monoclinic Tl2Mo7O22 in C2/c, monoclinic was studied in DFT-r2SCAN, where its CBM effective mass equals 5.80 m_0.
Within DFT-HSE06, tetragonal Ta2V2WMo in P4mm, tetragonal is found to have a min. optical phonon freq. at Γ (imag. as negative) of -59.30 cm-1.
a Li(110) (Im-3m) contact to Mg2V2O7(001) (P-1) was studied in r2SCAN+rVV10 with HSE06 band edges (remark: this method failed a lab check: a barrier's change between two metals on one substrate), where its electron Schottky barrier equals 0.30 eV and its hole Schottky barrier equals 3.92 eV.
A free-standing 2D crystal of Bi4Sb2SeTe8 was studied in DFT-r2SCAN, where its theoretical widest DOS gap near the Fermi level EF equals 0.959 eV and its theoretical energy of the lowest unoccupied state relative to the highest occupied state equals 0.959 eV.
Within DFT-r2SCAN, monoclinic AuSbOSe in P21, monoclinic is found to have a Bader partial charge averaged over Au sites of 0.00 e, a Bader partial charge averaged over Sb sites of 1.67 e, a Bader partial charge averaged over O sites of -1.28 e and a Bader partial charge averaged over Se sites of -0.39 e.
rhombohedral LiRhF6 in R-3, rhombohedral was studied in DFT-r2SCAN, where its mean atomic volume equals 12.0 Å³ per atom. Experimentally, LiRhF6 (R-3) has a volume of 12.33 Å³/atom (diffraction).
Within DFT-HSE06, tetragonal Tl6SCl4 in P4/mnc, tetragonal is found to have a theoretical energy gap of 2.09 eV.
Within DFT (LDA), monoclinic RbCsPb2As2 in C2/m, monoclinic is found to have an elastic stiffness c33 of 41.35 GPa, an elastic stiffness c44 of 20.21 GPa, a Hill-averaged Poisson ratio of 0.275, a longitudinal wave velocity of the polycrystalline aggregate of 2.808 km s⁻¹, an aggregate shear-wave velocity VS of 1.565 km s⁻¹ and a θD from elastic constants of 161.0 K.
Within DFT-r2SCAN, Ti3ZnB4 in Pmmm is found to have an EFG tensor eigenvalue Vzz for Zn of -0.39 ×10²¹ V/m², a ηQ(Zn) of 0.33, an unsigned quadrupole coupling constant (QCC) of Zn of 1.16 MHz and a highest pure quadrupole resonance frequency of zinc of 0.342 MHz.
Within DFT-r2SCAN, Ba2SrAg3 in P4/mmm is found to have a Bader partial charge averaged over Ba sites of 1.12 e, a Bader partial charge averaged over Sr sites of 1.30 e and a Bader partial charge averaged over Ag sites of -1.18 e.
Within r2SCAN+U, orthorhombic AgMgCo2F8 in Amm2, orthorhombic is found to have an average Ag vibrational frequency ωav of 143 cm-1, an average Mg vibrational frequency ωav of 336 cm-1, an average Co vibrational frequency ωav of 214 cm-1 and an average F vibrational frequency ωav of 274 cm-1.
monoclinic CaBi4S7 in Cm, monoclinic was studied in r2SCAN+SOC, where its r2SCAN-calculated gap including spin-orbit effects equals 0.72 eV.